Calculated properties

Within HLE16, a (100)-oriented CaHOF surface (No. 31) (10.6 Å thick layer) is found to have a CBM depth below vacuum of 1.5 eV.
a (100)-oriented orthorhombic LaCrO3 surface (outermost layer 2 O, subsurface La, from the bulk band edges) was studied in HSE06, where its CBM depth below vacuum equals 1.8 eV.
Within HSE06, the (001) surface of Ba2TeSe5 (Cm) (ending in Se over Ba, from the bulk band edges) is found to have a CBM depth below vacuum of 3.6 eV.
Within HSE06, a (10-11)-oriented BaCu2SnS4 surface (No. 152) (outermost layer half a layer of Ba, subsurface S, from the bulk band edges) is found to have a CBM depth below vacuum of 2.8 eV. In the lab, BaCu2SnS4 (P3121) shows a surface electron affinity of 3.28 eV (film, UPS and inverse photoemission).
a (001)-oriented Ca4TiN4 surface (No. 2) (outermost layer Ca, subsurface CaN, from the bulk band edges) was studied in r2SCAN, where its CBM depth below vacuum equals 0.4 eV.
The (001) surface of GaNbO4 (P2/c) (7.4 Å film) was studied in r2SCAN, where its CBM depth below vacuum equals 4.0 eV.
a (100)-oriented Cs2RhF4Cl2 surface (No. 139) (3.5 Å thick layer) was studied in r2SCAN+D3(BJ)-ATM, where its CBM depth below vacuum equals 5.8 eV.
Within HSE06, a (110)-oriented Cu2SiSe3 surface (No. 36) (outermost layer CuSiSe2, subsurface Cu2Se2, from the bulk band edges) is found to have a CBM depth below vacuum of 3.9 eV.